First-principles data

Within PBEsol, Al3NPSb (P3m1) is found to have a Hill shear modulus of 26.11 GPa, a Hill-averaged Young's modulus of 70.03 GPa, an elastic modulus C11 of 96.57 GPa, an elastic modulus C12 of 45.50 GPa, an elastic modulus C13 of 57.68 GPa and an elastic modulus C33 of 181.2 GPa.
Within r2SCAN, A15 SnZr3 (211) (Pm-3n) (Zr termination above ZrSn) is found to have a change in distance of the outermost Zr atoms from the slab midplane on relaxation of -0.24 Å.
Br2Cu2O6Sr2Te (P21/c) was studied in r²SCAN+U, where its Cu 3d orbital occupancy per atom equals 9.2, its centre of gravity of the occupied Cu 3d states with respect to the top of the valence band equals -3.28 eV, its Te 5s orbital occupancy per atom equals 0.7, its centre of gravity of the occupied Te 5s states with respect to the top of the valence band equals -9.55 eV, its Te 5p orbital occupancy per atom equals 1.2 and its centre of gravity of the occupied Te 5p states with respect to the top of the valence band equals -5.51 eV.
A Co substitutional on Zr in CaO6Y2Zr (R3) was studied in r²SCAN with HSE06 band edges (remark: further charges may be stable), where its unpaired electron number in the q = +2 state equals 3, its unpaired electron number in the q = +1 state equals 2, its unpaired electron number in the q = 0 state equals 1, its unpaired electron number in the q = -2 state equals 3 and its unpaired electron number in the q = -3 state equals 2.
Within r2SCAN, CaMg6Si2 (P4/mmm) is found to have a reflectivity at 450 nm of 68 %, a reflectivity at 550 nm of 69 %, a reflectivity at 633 nm of 66 % and a reflectivity at 650 nm of 65 %.
Within r2SCAN, CaMg14Hf (P4/mmm) is found to have an average atomic basin volume of calcium from Bader analysis of 16.6 Å³, an average atomic basin volume of magnesium from Bader analysis of 19.8 Å³ and an average atomic basin volume of hafnium from Bader analysis of 78.2 Å³.
GaTa2 (I4/mcm) was studied in r2SCAN, where its magnitude of e²qQ/h at the Ga site equals 28.7 MHz and its highest zero-field quadrupole resonance frequency of the Ga nuclei equals 14.3 MHz.
Within r2SCAN, Sb2Sc3Se (Immm) is found to have a scandium 3d density of states at the Fermi energy per eV per scandium atom of 0.62, an antimony 5s density of states at the Fermi energy per eV per antimony atom of 0.003, an antimony 5p density of states at the Fermi energy per eV per antimony atom of 0.084 and a selenium 4p density of states at the Fermi energy per eV per selenium atom of 0.043.
GeIrZr (Pnma) was studied in PBEsol, where its DOS within ~0.4 eV of EF equals 0.545 states/eV per atom, its Hill shear modulus equals 98.27 GPa, its Hill-averaged Young's modulus equals 254.0 GPa, its ν (Hill average) equals 0.292, its polycrystalline P-wave velocity equals 5.292 km s⁻¹ and its polycrystalline shear wave velocity equals 2.866 km s⁻¹.
Measurements on unstrained GaS (P63/mmc) find a volume of 21.57 Å³/atom (diffraction). β-GaS (P63/mmc) (-2.25% uniaxial strain along [0001]) was studied in rev-vdW-DF2, where its mean atomic volume equals 21 Å^3/atom.
Within Boltzmann equation in r²SCAN, Al3Te5Tl (R32) (temperature: 300) is found to have a κl,avg (300 K, phonon BTE, r2SCAN) of 0.51 W/(m K), a lowest directional κL at 300 K (r2SCAN, phonon BTE) of 0.42 W/(m K), a ratio of maximum to minimum directional lattice thermal conductivity at 300 K from the Boltzmann transport equation with the r2SCAN functional of 1.63, a mean relative phonon linewidth at 300 K (r2SCAN) of 1.8 % and a relative coherence contribution to the lattice thermal conductivity at 300 K (r2SCAN) of 24 %.
Within r²SCAN+rVV10, Fm-3m Li2Se(111) on C2/m As2Te3(001) is found to have an interfacial work of separation of 0.340 J m-2, a minimum distance across the interface d_min of 2.68 Å and an interfacial dipole energy of -0.548 eV.
In3Zr5 (Fmmm) was studied in r2SCAN, where its E_f equals -0.3 eV atom⁻¹.
YTi2N (Cmmm) was studied in r2SCAN, where its shear modulus equals 62 GPa and its Young's modulus E equals 156 GPa.
Within HSE06 + spin-orbit coupling, Hg0.4375Cd0.5625S/Hg0.625Cd0.375S, coherently strained to (001)-oriented InP is found to have a conduction band step from Hg0.4375Cd0.5625S to Hg0.625Cd0.375S of -0.208 eV, a valence band step from Hg0.625Cd0.375S to Hg0.4375Cd0.5625S of -0.134 eV, a calculated band gap Eg of Hg0.4375Cd0.5625S of 1.268 eV and a calculated band gap Eg of Hg0.625Cd0.375S of 0.926 eV.
Within r2SCAN, In3Pd (Pnma) is found to have an unscreened Drude ħω_p of 5.57 eV, a lowest bare plasma energy over all polarisations of 5.00 eV, a position of the lowest plasmon resonance of 11.81 eV, a LSPR quality factor −ε′/ε″ (λ = 633 nm) of 0.72, an αs (opaque sample) of 25 % and a luminous transmittance of a 10 nm thick film of 15 %.